{"formula": "Y5InN6", "sg": "P2/m", "xc": "DD-RSH-CAM", "computed smallest direct gap [eV]": 1.758}
{"formula": "2H-SnS2", "sg": "P-3m1", "expt.": "smallest direct gap = 2.88 eV (optical measurement)", "xc": "DD-RSH-CAM", "computed smallest direct gap [eV]": 3.003}
{"formula": "CsKAgSb", "sg": "P2_1/m", "case": "(001) in-plane biaxial strain of -2.4%", "xc": "BEEF-vdW", "computed smallest direct gap [eV]": 1.208}
{"formula": "ordered Sn0.25Si0.75", "sg": "P2/m", "xc": "PBEsol", "remark": "doubtful: the gap is so narrow that the bands may be crossed or inverted", "computed smallest direct gap [eV]": 0.041}
{"formula": "LaAgOS", "sg": "Cmme", "case": "lattice parameters set to LaAuOS values", "xc": "mBJ", "computed smallest direct gap [eV]": 2.797}
{"formula": "BaSr3O3", "sg": "Imm2", "xc": "GLLB-SC", "computed smallest direct gap [eV]": 1.235}
{"formula": "SrHgO2", "sg": "P6_3/mmc", "xc": "PBEsol", "computed smallest direct gap [eV]": 2.430}
{"formula": "ordered AlP0.5As0.5", "sg": "P3m1", "case": "(0001) in-plane biaxial strain of -1.2%", "xc": "TASK", "computed smallest direct gap [eV]": 3.548}
{"formula": "ordered MgS0.5Se0.5", "sg": "Pmmn", "xc": "SCAN", "computed smallest direct gap [eV]": 2.638}
{"formula": "Pb2Cd2S3Se", "sg": "R-3m", "xc": "LDA", "computed smallest direct gap [eV]": 0.710}
{"formula": "wolframite-type MgWO4", "sg": "P2/c", "case": "-1.5% uniaxial deformation along [010], cell otherwise fixed", "expt.": "unstrained MgWO4 (P2/c): band gap = 4.95 eV (77 K, excitation threshold of thermally stimulated luminescence)", "xc": "HSE06", "computed smallest direct gap [eV]": 5.039, "E_strained − E_unstrained [meV per atom]": 2.108, "uniaxial stress (tension positive) [GPa]": -3.688}
{"formula": "Al2BP2As", "sg": "P3m1", "case": "(0001) in-plane biaxial strain of -0.5%", "xc": "HSE06", "computed smallest direct gap [eV]": 2.145}